alpha-molybdenum diboride, at 20 GPa by GGA-PBEsol (remark: without LO-TO splitting) => maximum zone-center phonon frequency (no LO-TO splitting) 920 1/cm
AgInSe$_2$ (AISe) in R$\bar{3}$m by GGA-PBEsol (remark: without LO-TO splitting) => maximum zone-center phonon frequency (no LO-TO splitting) 165 1/cm; vs lab value: AgInSe2 (I-42d): highest zone-centre phonon 219 cm⁻¹ (single crystal, polarised far-infrared reflectivity at room temperature)
SrZn$_2$Sb$_2$ in P$\bar{3}$m1 by GGA-PBEsol (remark: without LO-TO splitting) => maximum zone-center phonon frequency (no LO-TO splitting) 171 1/cm
half-Heusler TaRuSb by PET-OMAD-S (machine-learned potential) (remark: without LO-TO splitting) => maximum zone-center phonon frequency (no LO-TO splitting) 217 1/cm
Sc$_2$O$_3$ (scandium sesquioxide) in P$\bar{3}$m1 by GGA-PBEsol (remark: without LO-TO splitting) => maximum zone-center phonon frequency (no LO-TO splitting) 558 1/cm; vs lab value: Sc2O3 (Ia-3): highest zone-centre phonon 669 cm⁻¹ (powder, Raman)
YGa2 in P6/mmm, +3.6% biaxial strain in the (0001) plane, other dimensions held by PET-OMAD-S (machine-learned potential) (remark: without LO-TO splitting) => maximum zone-center phonon frequency (no LO-TO splitting) 234 1/cm
Co$_2$RuPd$_2$Si$_5$ in P4mm by PET-OMat-S (machine-learned potential) (remark: without LO-TO splitting) => maximum zone-center phonon frequency (no LO-TO splitting) 402 1/cm
ordered Ga$_{0.25}$Al$_{0.75}$N in P$\bar{4}$m2, +1% uniaxial strain along [001] by GGA-PBEsol (remark: without LO-TO splitting) => maximum zone-center phonon frequency (no LO-TO splitting) 816 1/cm
InAuPdAg in P3m1 by SevenNet-0 (machine-learned potential) (remark: without LO-TO splitting) => maximum zone-center phonon frequency (no LO-TO splitting) 180 1/cm
Sn$_2$Si$_2$CGe$_3$ in R3m by GFN1-xTB (tight binding) (remark: without LO-TO splitting) => maximum zone-center phonon frequency (no LO-TO splitting) 500 1/cm
Be2C in Fm-3m, +1.5% biaxial strain in the (001) plane by GGA-PBEsol (remark: without LO-TO splitting) => maximum zone-center phonon frequency (no LO-TO splitting) 715 1/cm
NiCuAl in P3m1 by GGA-PBEsol (remark: without LO-TO splitting) => maximum zone-center phonon frequency (no LO-TO splitting) 346 1/cm
Mg6V4O13(AsO4)2 in C2/m by r²SCAN (remark: without LO-TO splitting) => maximum zone-center phonon frequency (no LO-TO splitting) 993 1/cm
wurtzite AlN in P63mc by revTPSS (remark: without LO-TO splitting) => maximum zone-center phonon frequency (no LO-TO splitting) 716 1/cm; vs lab value: AlN (F-43m): highest zone-centre phonon 646 cm⁻¹ (film, infrared spectroscopic ellipsometry)
zinc blende indium monophosphide in F$\bar{4}$3m, +2% uniaxial strain along [111], other dimensions held by PET-OMat-S+D3(BJ) (machine-learned potential) (remark: without LO-TO splitting) => maximum zone-center phonon frequency (no LO-TO splitting) 290 1/cm; vs lab value: unstrained InP (zincblende, F-43m): highest zone-centre phonon 308.2 cm⁻¹ (4.2 K, quoted from earlier work)
LiNbO$_2$ (lithium niobite) in P6$_3$/mmc by PET-OMAD-S (machine-learned potential) (remark: without LO-TO splitting) => maximum zone-center phonon frequency (no LO-TO splitting) 674 1/cm